Simulation summary

Formula & Symmetry & Case & observed & Theory & Volume [Å3/atom] \\
\hline
cubic MgAl2S4 & Fd-3m, #227 & - & MgAl2S4 (Pnma): volume = 19.10 Å³/atom (diffraction) & DFT-PBEsol & 19 \\
O3-NaRhO2 & R-3m, #166 & +3% biaxial strain in the (11-20) plane & unstrained NaRhO2 (R-3m): volume = 10.75 Å³/atom (diffraction) & PET-OMat-S (machine-learned potential) & 12 \\
rhombohedral TiWC2 & R-3m, #166 & - & - & r2SCAN+rVV10 & 10 \\
AgGaSiTe4 & I-4 & - & - & r2SCAN+rVV10 & 31 \\
SrInTa2O6 & Fm-3m & - & - & DFT-r2SCAN & 13 \\
tetragonal KBC2N4 & I-42d, #122 & - & - & DFT-r2SCAN & 14 \\
TlBiS2 & R-3m & - & volume = 26.59 Å³/atom (295 K, diffraction) & optB86b-vdW & 27 \\
CdHgS2 & P-4m2 & - & - & DFT-PBE & 27 \\
Hg3O2(SO4) & P-1 & - & Hg3O2(SO4) (P31): volume = 14.37 Å³/atom (diffraction) & r2SCAN+rVV10 & 14 \\
diaspore (AlO(OH)) & Pnma & - & volume = 7.38 Å³/atom (diffraction) & DFT-r2SCAN & 7 \\
In3SbAs2 & Imm2 & - & - & DFT-r2SCAN & 31 \\
MnP-type ZrTe & Pnma & - & volume = 24.20 Å³/atom (293 K, diffraction) & DFT-r2SCAN & 25 \\